Simulation summary

When wurtzite AlP (P63mc) is calculated with GGA-PBEsol, the mean linear thermal expansion coefficient at 300 K is 2.602 10⁻⁶/K, the mean Grüneisen parameter at 300 K is 0.405, the heat capacity at constant pressure at 300 K is 41.36 J/(mol K) and the entropy at 298.15 K is 42.96 J/(mol K). When AlP (F-43m) is measured, the heat capacity is 42.14 J/(mol K) (300 K, handbook value). When AlP (zinc blende, F-43m) is measured, the linear thermal expansion coefficient is 4.5 10⁻⁶/K and the standard entropy is 47 J/(mol K) (298 K).
We ran PBEsol, quasi-harmonic to first order, at constant pressure, with the electrons' part, if any on Ga3Al2SiSb4 (C2) and found that its heat capacity at constant pressure at 300 K by PBEsol is 235 J/(mol K).
We ran r2SCAN, harmonic, at constant volume on La2Ni2Sn (Immm) and found that its harmonic heat capacity at 298 K by r2SCAN is 122.0 J/(mol K).
We ran PET-MAD, harmonic (on a structure that the potential relaxed and DFT didn't) on TlGaSn2Se6 (P1) (element: Tl) and found that its ratio of the lowest phonon gap's upper edge to its lower (1 if there is no gap) by a learned potential is 1.47, its zero-point energy by a learned potential is 23.4 meV per atom, its vibrational entropy at 298 K by a learned potential is 455 J/(mol K), its harmonic heat capacity at 298 K by a learned potential is 239 J/(mol K) and its mean frequency of Tl's vibrations by a learned potential is 22 cm⁻¹.